DFT results

Calculations on the cubic lanthanum oxide (110)/cubic lead sulfide (110) interface with r²SCAN+rVV10 with HSE06 band edges yield a valence offset (film less substrate) of -2.25 eV. Experimentally, Ag2WO4 (Fd-3m) has a band gap of 3.21 eV (powder, diffuse reflectance). Calculations on gamma-silver tungstate (No. 227) with r²SCAN+D3 (remark: D3 may have made this false) yield a calculated band gap of 2.11 eV. Calculations on MnCo₂Ga₃ (No. 123) with WC yield a formation energy of -0.24 eV per atom. Calculations on Y₂Zr₄Pt₅Rh (No. 139) with rev-vdW-DF2 yield a calculated band gap of 0.00 eV. Calculations on BaZnAsF (P4/nmm) (at 300 K) with DFT-r2SCAN yield a cubic forces at classical thermal displacements percent of harmonic of 23, a four phonon percent of heat carrying phonons scattering of 7 and a tunnelling percent of conductivity of 3. Calculations on Sr₂Ir₃PdAs₄ (No. 115) with DFT-r2SCAN yield an electrons per atom (filled shells, Ir 5d) of 8.1, a band centre from the Fermi level (filled shells, Ir 5d) of -2.95 eV, an electrons per atom (filled shells, Pd 4d) of 9.3, a band centre from the Fermi level (filled shells, Pd 4d) of -3.45 eV, an electrons per atom (filled shells, As 4s) of 1.7 and a band centre from the Fermi level (filled shells, As 4s) of -11.98 eV. With r²SCAN+U, we obtain for Rb₂NpCl₈ (No. 12) a volume of 42.7 Å³ per atom. With r²SCAN+rVV10, we obtain for Tl₂WBr₈ (No. 12) an energy above hull of 87 meV/atom, a cohesive energy of 2.87 eV/atom, a density of 5.35 g/cm³ and a formation energy with spin-orbit coupling of -0.575 eV/atom. Calculations on Y₃Cu₂In (No. 123) with DFT-r2SCAN yield an interband ε2 (0.5 eV) of 51, an interband ε2 (0.75 eV) of 29, an interband ε2 (1 eV) of 17, an interband ε2 (1.25 eV) of 16, an interband ε2 (1.5 eV) of 17 and an interband ε2 (2 eV) of 14. Calculations on KLiBeH₄ (No. 62) with DFT-r2SCAN yield a mean energy to give off all its H2 of 1.29 eV per molecule and a mass that it can give off as H2 of 6.82 %. With r²SCAN+U, we obtain for BeMn₂F₆ (No. 68) a shear modulus of 32 GPa and a Young's modulus of 86 GPa. With DFT-r2SCAN, we obtain for S_O–Hf_Ga in monoclinic gallium oxide a lowest energy found relative to the nearest pair (charge +1, 3.53 Å apart) of -0.65 eV, a lowest energy found relative to the nearest pair (charge +1, 3.65 Å apart) of -0.73 eV and a lowest energy found relative to the nearest pair (charge +1, 4.4 Å apart) of -0.43 eV. With DFT-HSE06, we obtain for CsNiPdF6 (C2) a calculated least direct gap of 2.86 eV. Calculations on NaCu₂HfCl₈ (No. 2) with r²SCAN+U+rVV10 yield a mean field temperature of 334 K, a Curie Weiss temperature of 322 K, a magnon bandwidth of 685 meV and a fastest magnon speed of 9.1 km/s. With r²SCAN+rVV10, we obtain for BaLaAs₂Se₆ (No. 14) an electron mass (at 3° from the normal to the bc plane) of 0.32 m_e, an electron mass (at 3° from c) of 1.8 m_e and an electron mass (along b) of 4.8 m_e. With r²SCAN+rVV10 shifted to the HSE06 gap, we obtain for C₁₅H₁₃NO (No. 9) a refractive index at 589 nm (at 50° from c) of 1.74, a refractive index at 589 nm (along b) of 1.85 and a refractive index at 589 nm (at 22° from a) of 2.19. With r²SCAN+rVV10, we obtain for a vertical BiClTe/phosphorene heterostructure of monolayers a binding energy of 15.13 meV/Å², a spacing of 3.544 Å and an interface dipole of -0.072 eV. Calculations on Ca₃Se₂S (No. 9) with r²SCAN+rVV10 yield a lattice thermal conductivity in its best direction at 300 K by the Boltzmann equation in r2SCAN of 3.11 W/(m K). Calculations on RbBS3 (P21/c) (at 300 K) with DFT-r2SCAN yield a lattice thermal conductivity of 0.96 W/(m K), an isotopically pure lattice thermal conductivity of 0.98 W/(m K), a lattice thermal conductivity in 100 nm grains of 0.87 W/(m K), a lattice thermal diffusivity of 0.68 mm²/s, an isochoric heat capacity of 1.40 MJ/(m³ K) and a heat capacity weighted anharmonic linewidth percent of frequency of 3.3. With DFT-r2SCAN, we obtain for Sc₃Pt₂Zn (No. 164) a permittivity at 633 nm (ε1) of -4.1 and a permittivity at 633 nm (ε2) of 6.4. Calculations on a Ti_Al center in wurtzite aluminum antimonide (at the defect's most favorable μ limit) with r²SCAN+rVV10 with HSE06 band edges yield a formation energy with Fermi level at valence band top (charge +1) of 1.39 eV, a formation energy with Fermi level at valence band top (charge 0) of 1.71 eV and a formation energy with Fermi level at valence band top (charge -1) of 2.64 eV. Calculations on lead dioxide (No. 87) with DFT-r2SCAN yield a lowest optical phonon at the zone centre (negative if imaginary) of 48.02 cm⁻¹. Calculations on Ba₈PtN₂ (No. 15) with r²SCAN+rVV10 yield a formation energy of -0.47 eV per atom. With DFT-r2SCAN, we obtain for a (112̄0)-oriented Ba₁₂Cl₅F₁₉ surface (No. 189) (2 F termination above 2 Cl, from the bulk band edges) a surface ionization energy of 7.46 eV.